{"compound": "monoclinic KLaP2S6", "space_group": "P21/c, #14", "method": "DFT-r2SCAN", "bulk modulus B [GPa]": 25}
{"compound": "hexagonal manganese monoarsenide", "method": "r2SCAN+DMFT at 600 K with no U on the anions and a fixed double counting, paramagnetic, from the conductivity under 0.5 eV", "plasma energy from the DMFT conductivity integrated up to 0.5 eV [eV]": 3.61}
{"compound": "CrB", "space_group": "Cmcm", "system": "+0.75% shear strain between [001] and [010]", "method": "DFT-r2SCAN", "softest optical mode frequency at q = 0 (negative if unstable) [cm-1]": 287.6}
{"compound": "L12 ZrRh3", "system": "+3.6% biaxial strain in the (111) plane, other dimensions held", "method": "HSE03", "remark": "without LO-TO splitting", "highest phonon wavenumber at q = 0 (without LO–TO splitting) [cm-1]": 192}
{"compound": "tetragonal Mg5SeS4", "space_group": "I4/mmm, #139", "system": "Gd replacing Mg (Gd_Mg), site 4e at 0 0 0.4", "method": "DFT-HSE06", "remark": "further charges may be stable; 4f levels left out", "(1+/0) thermodynamic transition level above the valence band edge [eV]": 3.49, "(1+/0) thermodynamic transition level below the conduction band edge [eV]": 0.02}
{"compound": "FePO4", "space_group": "Cmcm", "system": "O 1s core level, reference: IrO2, in space group 136", "method": "DFT-r2SCAN", "binding energy E_B (E_VBM = 0) [eV]": 529.14, "ΔBE [eV]": -0.86, "core-level binding energy shift due to initial-state effects [eV]": -2.85, "final-state contribution to the core-level shift [eV]": 1.99}
{"compound": "BaMg2IrGe", "space_group": "P4/mmm", "method": "DFT-r2SCAN", "density of states at the Fermi level with spin-orbit coupling [per eV per atom]": 0.43}
{"compound": "tetragonal barium hydride iodide", "space_group": "P4/nmm, #129", "method": "r2SCAN+rVV10", "theoretical VBM–CBM gap [eV]": 3.05}
{"compound": "rock-salt vanadium(III) nitride", "method": "DFT-r2SCAN", "average Bader volume of V [Å³]": 7.5, "average Bader volume of N [Å³]": 10.3}
{"compound": "D022 NbGa3(001) on a cubic GeTe(100) substrate", "method": "r2SCAN+rVV10", "minimum distance across the interface d_min [angstrom]": 2.66, "interface dipole potential [eV]": -0.0461}
{"compound": "alpha-Ga4GeO8", "system": "Ga-on-Ge antisite (Ga_Ge)", "method": "DFT-HSE06", "remark": "further charges may be stable", "(1+/0) thermodynamic transition level above the valence band edge [eV]": 0.65, "(1+/0) thermodynamic transition level below the conduction band edge [eV]": 3.63, "(0/1-) thermodynamic transition level above the valence band edge [eV]": 0.86, "(0/1-) thermodynamic transition level below the conduction band edge [eV]": 3.41}
{"compound": "hexagonal YPd2Sn", "space_group": "P63/mmc, #194", "method": "DFT-r2SCAN", "theoretical VBM–CBM gap [eV]": 0.00, "lab value": "YPd2Sn (phase not stated): band gap = 0 eV (a metal, no gap)"}
{"compound": "triclinic Rb2Hf3O6(O2)", "space_group": "P-1, #2", "system": "(001) facet", "method": "DFT-r2SCAN", "surface IP [eV]": 3.15}
{"compound": "rutile magnesium difluoride", "space_group": "P42/mnm, #136", "method": "DFT-r2SCAN", "cell volume per atom [Å^3/atom]": 10.8, "lab value": "volume = 10.87 Å³/atom (diffraction)"}
{"compound": "SnGeSeTe", "space_group": "R3m", "method": "DFT (LDA)", "enthalpy of formation [eV/atom]": -0.25}
{"compound": "orthorhombic Fr4Br3I", "space_group": "Cmmm, #65", "method": "DFT-HSE06", "theoretical lowest direct bandgap [eV]": 4.596}
{"compound": "triclinic PbCuF6", "space_group": "P-1, #2", "method": "r2SCAN+U", "enthalpy of formation [eV/atom]": -2.02}
{"compound": "orthorhombic TaW2B", "space_group": "Cmcm, #63", "method": "DFT-r2SCAN", "shear elastic modulus [GPa]": 142, "E-modulus [GPa]": 368}
{"compound": "tetragonal SrCuO2", "space_group": "P4/mmm, #123", "system": "on the lattice of CaCuO2", "method": "PBEsol+DMFT", "largest paramagnetic-state d-shell local moment at long times [μB]": 0.176, "largest equal-time local magnetic moment of any d shell [μB]": 0.761, "quasiparticle mass renormalisation": 1.699}
{"compound": "tetragonal RhSi2", "space_group": "I4/mcm, #140", "method": "MS2", "density of electronic states g(E) within roughly 0.4 eV on either side of the Fermi level [states/eV per atom]": 0.308}
{"compound": "Sc3Zr2Zn3", "space_group": "Immm", "method": "DFT-r2SCAN", "mean Bader charge on scandium atoms [e]": 1.41, "mean Bader charge on zirconium atoms [e]": 0.02, "mean Bader charge on zinc atoms [e]": -1.42}
{"compound": "marokite (CaMn2O4)", "method": "r2SCAN+D3", "sound velocity, longitudinal [km/s]": 7.11, "transverse acoustic velocity [km/s]": 4.12, "Debye temp. [K]": 614}
{"compound": "tetragonal Zr2Fe", "method": "DFT-r2SCAN", "mean combined spin moment of each Fe atom and the polarization it induces [μB]": 1.57}
{"compound": "orthorhombic magnesium metasilicate perovskite", "system": "Li replacing Mg (Li_Mg)", "method": "r2SCAN with HSE06 band edges", "remark": "further charges may be stable", "0–0 transition energy for electron capture starting from charge state 0 [eV]": 6.47, "lattice relaxation energy for electron capture by the 0 charge state [eV]": 1.53, "average phonon energy ⟨ħω⟩ for electron trapping at a defect of charge 0 [meV]": 80, "S (Huang–Rhys, lower bound) for e⁻ capture at q = 0": 19.0, "classical CC-diagram barrier to nonradiative electron trapping by a defect of charge 0 [eV]": 4.00, "emission peak energy for radiative electron capture in charge state 0 [eV]": 4.94}
{"compound": "tetragonal Pt9ZnIn2", "space_group": "P4/mmm, #123", "method": "WC", "density of electronic states g(E) within roughly 0.4 eV on either side of the Fermi level [states/eV per atom]": 0.716}
{"compound": "orthorhombic Co3Pd4Ni", "space_group": "Pmm2, #25", "method": "PET-OMat-S (machine-learned potential)", "softest optical mode frequency at q = 0 (negative if unstable) [cm-1]": 48.14}
{"compound": "monoclinic Na2SrMnBr8", "space_group": "P2/m, #10", "method": "r2SCAN + SOC", "orbital moment μ_L of Mn for b-axis magnetisation [μB]": 0.049}
{"compound": "rhombohedral Gd2TeI2", "space_group": "R-3m, #166", "method": "DFT-HSE06", "theoretical VBM–CBM gap [eV]": 0.00}
{"compound": "tetragonal Mn7SnN2", "space_group": "P4/mmm, #123", "method": "r2SCAN + SOC", "N orbital moment for magnetization along the c axis [μB]": -0.002, "m_orb(N) for M ∥ a [μB]": 0.001}
{"compound": "SrZr0.5Sn0.5O3/SrZrO3 on PbSnO3(001)", "method": "a dielectric-dependent hybrid + SOC", "hole barrier from SrZr0.5Sn0.5O3 into SrZrO3 [eV]": -0.144, "theoretical band gap of SrZr0.5Sn0.5O3 [eV]": 6.728, "theoretical band gap of SrZrO3 [eV]": 5.913}
{"compound": "BaCaZnS3", "space_group": "Cmcm", "system": "neutral Ca-on-Ba antisite, 36-atom cell, from the pure elements", "method": "r2SCAN+D3(BJ)-ATM", "ΔE_f [eV]": 0.94}
{"compound": "monoclinic PbSnTeSe", "space_group": "P21/m, #11", "system": "+2.4% shear strain between [100] and [010]", "method": "PET-OMat-S (machine-learned potential)", "ΔE vs. the undeformed cell [meV/atom]": 1.338, "τ_shear [GPa]": 0.553}